First-principles data

Cu$_{2}$NiFe (space group #99) by DFT-HSE06 → volume 12 Å³/atom
SnInYBr$_{6}$ (space group #149) by r2SCAN+rVV10 → volume 36 Å³/atom
LiS$_{8}$ (space group #2), 1.5 GPa by r2SCAN+D3(BJ) → volume 20 Å³/atom
Rh$_{2}$Rb$_{5}$O$_{6}$ (space group #15) by DFT-r2SCAN → volume 21 Å³/atom
Sc3GeN (space group Pm-3m) by DFT-HSE06 → volume 16 Å³/atom
IrRu$_{5}$Sc$_{6}$ (space group #71) by DFT-r2SCAN → volume 16 Å³/atom
SnCo$_{2}$Ti (space group #123), (001) plane strained biaxially by +1% by DFT-PBEsol → volume 14 Å³/atom; vs experimental value: unstrained SnCo2Ti (Fm-3m): volume = 13.96 Å³/atom (diffraction)
AgGeTeS (space group #8) by r2SCAN+rVV10 → volume 25 Å³/atom
TiSi$_{3}$O$_{8}$ (space group #12) by LAK → volume 9 Å³/atom
C$_{8}$H$_{12}$S$_{4}$ (space group #2), 1.5 GPa by HSE06+D3 → volume 10 Å³/atom
Na2CdSbH (space group P4/mmm) by DFT-PBEsol → volume 19 Å³/atom
anosovite-type tritantalum pentanitride by DFT-HSE06 → volume 13 Å³/atom; vs experimental value: volume = 12.73 Å³/atom (diffraction)